According to PET-OMAD-S (machine-learned potential), hcp Mg (P63/mmc, No. 194) has a G_Hill of 19.65 GPa, a Hill Young's modulus E_H of 49.76 GPa, an elastic stiffness c11 of 62.87 GPa, an elastic stiffness c12 of 25.17 GPa, an elastic stiffness c13 of 18.92 GPa and an elastic stiffness c33 of 67.67 GPa. In the lab, it shows a shear modulus of 17.3 GPa (single crystal, Hill average of measured single-crystal constants), a Young's modulus of 44 GPa (hcp, 293 K), a C11 of 58.1 GPa, a C12 of 25.7 GPa (hexagonal, single crystal, 298 K), a C13 of 21 GPa (hcp, 298 K) and a C33 of 61.7 GPa (hcp, single crystal, 298 K).
At the GGA-PBE level, the (100) surface of Ni2GeSi (Pmn21) (5.1 Å film) shows a work function Φ of 4.51 eV.
According to MACE-MPA-0 (machine-learned potential), B2 NiGa (Pm-3m) has an average volume per atom of 12.4 Å³/atom. In experiments on NiGa (Pm-3m), the volume is 12.02 Å³/atom (diffraction).
At the r2SCAN+rVV10 level, a sheet of Ge2SeTe (Pmc21, No. 26) (3 layers) (remark: doubtful: the cells may differ in a second way, such as a distortion that only some of them made, so their differences needn't come from the stated change) shows an energy of cleavage of 0.58 J m-2.